Calculated properties

According to r2SCAN, rhombohedral TlFeO2 in R-3c has a computed least direct gap of 2.53 eV.

According to HSE06, Rb2ZrO3 in Cmc21 has a computed least direct gap of 5.14 eV.

At the r²SCAN+rVV10 level, orthorhombic CsGeI3 in Amm2 shows a computed least direct gap of 0.78 eV. In the lab, CsGeI3 (R3m) shows a band gap of 1.6 eV.

At the HSE06 level, RbSn2IF4 in C2/m shows a computed least direct gap of 3.60 eV, a density of 4.37 g/cm³ and an energy above competing phases of 22 meV/atom.

At the HSE06 level, monoclinic Ac2O2(C4O4) in C2/m shows a computed least direct gap of 4.42 eV.

At the r2SCAN level, orthorhombic Mn4SeS3 in Imm2 shows a computed least direct gap of 1.31 eV.

According to HSE06, orthorhombic RbAc2CuSe4 in Cmcm has a computed least direct gap of 2.12 eV.

At the HSE06 level, cubic Ba2AuSb in Fm-3m shows a computed least direct gap of 1.34 eV.

At the HSE06 level, tetragonal AgAuAl2Se4 in I-4 shows a computed least direct gap of 1.69 eV.

According to r²SCANh, trigonal CaSiN2 in P3121 has a computed least direct gap of 5.14 eV and a density of 3.29 g/cm³. Experiment gives CaSiN2 (Pbca) an optical gap of 4.5 eV (at an unstated temperature, by diffuse reflectance).

According to HSE06, RbKCN2 in P-3m1 has a computed least direct gap of 3.67 eV.

According to HSE06, triclinic CeCl2F6 in P-1 has a computed least direct gap of 2.32 eV.

At the HSE06 level, triclinic Na2(NO2)(NO3) in P1 shows a computed least direct gap of 4.70 eV.

According to HSE06+D3, tetragonal HgGa2S4 in I-4 has a computed least direct gap of 2.78 eV, a density of 5.10 g/cm³ and an energy above competing phases of -36 meV/atom. When it is measured, the smallest direct gap is 2.85 eV (single crystal, 300 K, approximate, onset of direct transitions, Schottky barrier photosensitivity spectrum) and the density is 4.9 g/cm³.

At the HSE06 level, monoclinic TlAg2CuTe2 in C2/m shows a computed least direct gap of 0.70 eV.

At the HSE06 level, orthorhombic CsPt2AuSe4 in Cmmm shows a computed least direct gap of 0.84 eV.

At the HSE06 level, NaCuZrS3 in Cmcm shows a computed least direct gap of 1.43 eV. Experiment gives NaCuZrS3 (Cmcm) a band gap of 1.4 eV (powder, diffuse reflectance).

At the HSE06 level, hexagonal SrThN2 in P63/mmc shows a computed least direct gap of 1.97 eV.

At the HSE06 level, PaO2I in Cmcm shows a computed least direct gap of 2.80 eV.

According to r2SCAN, MgInAlS4 in I-4 has a computed least direct gap of 3.14 eV.

At the r2SCAN level, tetragonal Li3UO4 in I4/mmm shows a computed least direct gap of 1.47 eV.

According to HSE06, stannite-type Cu2ZnGeTe4 has a computed least direct gap of 0.57 eV, a density of 5.85 g/cm³ and an energy above competing phases of -6 meV/atom. In experiments on it, the density is 6.067 g/cm³ (stannite, 300 K, X-ray).

At the r²SCAN+rVV10 level, monoclinic HgTe2O5 in P21/c shows a computed least direct gap of 3.05 eV.

At the HSE06 level, cubic K2SiBr6 in Fm-3m shows a computed least direct gap of 2.39 eV.